orthorhombic AlLuO3 in No. 62 by DD-r2SCANH with spin-orbit coupling => calculated energy gap 9.1 eV
NaBeP in P63/mmc by HSE => calculated energy gap 2.2 eV
orthorhombic SnGd2S5 in No. 55 by r2SCAN+rVV10 => calculated energy gap 0.4 eV
L12 Rh3Hf by PW91 => calculated energy gap 0.0 eV [experiment: band gap = 0 eV (Cu3Au type, a metal, no gap)]
rhombohedral FeCu3S8 in No. 148 by r²SCAN => calculated energy gap 0.0 eV
rhombohedral LiSbS2 in No. 166 by HSE => calculated energy gap 1.5 eV
monoclinic ordered Hg0.8Cd0.2O in No. 5 by HSE => calculated energy gap 2.2 eV
cubic Mg2SiO4 in No. 227 by HSE => calculated energy gap 7.0 eV [experiment: Mg2SiO4 (forsterite, olivine, Pnma): band gap = 8.8 eV (approximate)]
antifluorite Na2S, +1.5% biaxial strain in the (110) plane by PBE0@PBE => calculated energy gap 4.1 eV
orthorhombic BPS4 in No. 23 by HSE => calculated energy gap 3.1 eV [experiment: BPS4 (alloy, Ibam): band gap = 3.3 eV (UV-vis-NIR spectroscopy)]
cubic TaKO3 in No. 221, +2.4% biaxial strain in the (001) plane by r²SCAN => calculated energy gap 2.4 eV [experiment: unstrained TaKO3 (perovskite, Pm-3m): band gap = 3.5 eV (approximate)]
1T-PdTe2, at 1 GPa by GGA-PBE => calculated energy gap 0.0 eV [experiment: PdTe2 (C6, P-3m1) at ambient pressure: band gap = 0 eV (a metal, no gap)]